First-principles data

potassium nitride (K2N3) [Fdd2] | r2SCAN+rVV10 | absorption of a small sphere in water (400 to 700 nm): 13 μm²/μm³ | absorption of a small sphere in water (700 to 1350 nm): 30 μm²/μm³
CaRuIn4 intermetallic [Pmma] | r²SCAN | absorption of a small sphere in water (400 to 700 nm): 13 μm²/μm³ | absorption of a small sphere in water (700 to 1350 nm): 4.3 μm²/μm³
C12H7BrN2O2S [P-1] | r2SCAN+rVV10 | energy above hull: 292 meV/atom | cohesive energy: 5.25 eV/atom | density: 1.91 g/cm³
LaTaS4 [I41/amd] | r2SCAN+rVV10 | energy above hull: 68 meV/atom | cohesive energy: 5.77 eV/atom | density: 4.42 g/cm³ | formation energy with spin-orbit coupling: -1.627 eV/atom
claudetite (As2O3) [P21/c] | r2SCAN+rVV10 | mean electron mass: 0.92 electron masses
Fm-3m Au(110) on P2/c ZnWO4(010), fit 4 | r2SCAN+rVV10 (remark: this method failed a lab check: work of separation) | work of separation: 0.663 J/m²
La2CeAu2Zn2Si4 [Immm] | r²SCAN | field gradient Vzz (La): 3.85 ×10²¹ V/m² | quadrupole coupling size (La): 19.2 MHz | highest NQR line (La): 4.01 MHz | field gradient Vzz (Zn): -3.71 ×10²¹ V/m² | field gradient's asymmetry (Zn): 0.03
BaSrCuZn intermetallic [R3m] | r2SCAN+rVV10 | mean Bader basin volume (Ba): 42.5 Å³ | mean Bader basin volume (Sr): 39.6 Å³ | mean Bader basin volume (Cu): 27.6 Å³ | mean Bader basin volume (Zn): 28.4 Å³
barium magnesium arsenide (Ba2MgAs2) [Cmc21] | r2SCAN+rVV10 | vibrational free energy (50 K): 23 meV/atom | vibrational free energy (100 K): 17 meV/atom | vibrational free energy (200 K): -8 meV/atom | vibrational free energy (298 K): -44 meV/atom | vibrational free energy (600 K): -200 meV/atom | vibrational free energy (1000 K): -466 meV/atom
potassium lithium beryllium fluoride (KLiBeF4) [P63], holes | HSE06 + spin-orbit coupling (remark: The holes are so heavy that they may hop rather than move in bands, which the calculation assumes) | highest power factor over relaxation time (300 K): 12 ×10¹⁰ W/(m K² s)
sodium magnesium iridium oxide (Na2MgIrO4) [P2/m] | r²SCAN | net moment: 0.1 μB per atom
CrMnSr2AsO3 [P4/nmm] | r²SCAN | largest atomic moment: 3.78 μB | magnetisation: 0.00 T | lead of parallel spins over the best other order: -275 meV per magnetic atom
Rb2HfI5Br [I4mm] | r2SCAN+rVV10 | energy above hull: 12 meV/atom | cohesive energy: 3.36 eV/atom | density: 4.84 g/cm³ | formation energy with spin-orbit coupling: -1.444 eV/atom
C8H6N4OS [P-1] | r2SCAN+rVV10 | quadrupole coupling size (S): 30.4 MHz | highest NQR line (S): 15.3 MHz
C9H14O2 [P21] | HSE | calculated band gap: 5.2 eV
OsO2F4 [P61], +1% biaxial strain in the (0001) plane | r2SCAN+rVV10+SOC | volume: 13 Å³ per atom
Ca4NiO6 [R-3c], interstitial Ni | r2SCAN with HSE06 band edges (remark: further charges may be stable) | zero phonon line (hole capture at charge +1): 1.55 eV | relaxation energy (hole capture at charge +1): 0.63 eV | mean phonon energy (hole capture at charge +1): 54 meV | emission peak if radiative (hole capture at charge +1): 0.92 eV | emission width at 300 K (hole capture at charge +1): 0.49 eV
Sc4PtCu2Al [R-3m] | r²SCAN | field gradient Vzz (Cu): 1.19 ×10²¹ V/m² | field gradient's asymmetry (Cu): 0.00 | quadrupole coupling size (Cu): 6.36 MHz | highest NQR line (Cu): 3.18 MHz | field gradient Vzz (Al): -0.82 ×10²¹ V/m² | field gradient's asymmetry (Al): 0.00
dhcp Al [P63/mmc] | r²SCAN | absorption of a small sphere in water (400 to 700 nm): 2.1 μm²/μm³ | absorption of a small sphere in water (700 to 1350 nm): 0.66 μm²/μm³
CdGeN2 [I-42d] | r²SCAN | energy of formation: -0.1 eV per atom
hexagonal WSi2, uniaxial strain ∥ [1-100]: +0.8% | PET-MAD-S 1.6 (machine-learned potential) | volume: 13 Å³ per atom [observed: unstrained WSi2 (I4/mmm): volume 13.48 Å³/atom (diffraction)]
ScCo4Pd intermetallic [F-43m] | r²SCAN | energy of formation: -0.2 eV per atom
Sc3CoAl5 intermetallic [Amm2] | r²SCAN | mean Bader charge (Sc): 1.40 e | mean Bader charge (Co): -3.71 e | mean Bader charge (Al): -0.10 e
rubidium potassium fluoride (Rb2K2F5) [Cmce] | r²SCAN | Curie temperature: 16 K | mean field temperature: 195 K | Curie Weiss temperature: 195 K | magnon bandwidth: 794 meV
orthorhombic KO (110)/cubic RuSi (110) heterojunction | r2SCAN+rVV10 with HSE06 band edges | valence offset (film less substrate): -1.45 eV | conduction offset (film less substrate): 2.09 eV
cubic TbHg (100)/hexagonal MoC (10-11) junction | r2SCAN+rVV10 | work of separation: 3.73 J/m² | shortest distance across: 2.46 Å | contact potential: -0.678 eV
Fe2Ag2Sr3O5S2 [I4/mmm] | HSE | calculated band gap: 2.5 eV
AlLiP2S6 [C2/c], calculated at 600 K | r2SCAN+rVV10 | lattice thermal conductivity within one 100 nm grain (a): 2.3 W/(m K) | lattice thermal conductivity within one 100 nm grain (b): 2.5 W/(m K) | lattice thermal conductivity within one 100 nm grain (c): 0.56 W/(m K)
BaRhO3 [R-3m] | r²SCAN | Curie temperature: 263 K | mean field temperature: 651 K | Curie Weiss temperature: 627 K | magnon bandwidth: 820 meV
Ga2SiSe [I-42d], calculated at 600 K | r²SCAN | cubic forces at classical thermal displacements percent of harmonic: 25 | four phonon percent of heat carrying phonons scattering: 17 | tunnelling percent of conductivity: 4
Ge7As7P24 [P-1] | r2SCAN+rVV10 | density: 3.58 g/cm³ | energy above competing phases: 20 meV/atom | cohesive energy: 3.55 eV/atom
ordered In2.5Ga0.5F4 [I-4] | r²SCAN (remark: signs depend on the cell's orientation) | second-harmonic coefficient (d31): -3.19 pm/V | second-harmonic coefficient (d14): 1.07 pm/V